Computed values

PBEsol predicts that perovskite-type LuRh3B has a volume of 14.0 Å³ per atom. As measured, LuRh3B (Pm-3m) has a volume of 14.16 Å³/atom (diffraction). r2SCAN+rVV10 predicts that YSn4O(PO4)3 [P63] has a volume of 13.8 Å³ per atom. r2SCAN gives La3O4Br [Amm2, No. 38] a volume of 20.8 Å³ per atom. r2SCAN predicts that Ca3Co2Al4Si7 [P-3m1, No. 164] has a volume of 18.4 Å³ per atom. PBEsol gives Ni2MnGa [I4/mmm] (-1.5% uniaxial strain along [100]) a volume of 11.6 Å³ per atom. r2SCAN gives Cs2RhN2 [P-3m1] a volume of 28.0 Å³ per atom. r2SCAN predicts that Li [Im-3m] (-1.5% biaxial strain in the (111) plane) has a volume of 20.6 Å³ per atom. Experiment gives unstrained Li (Im-3m) a volume of 21.05 Å³/atom (20 K, diffraction). r2SCAN gives HfClF3 [I4mm, No. 107] a volume of 19.1 Å³ per atom.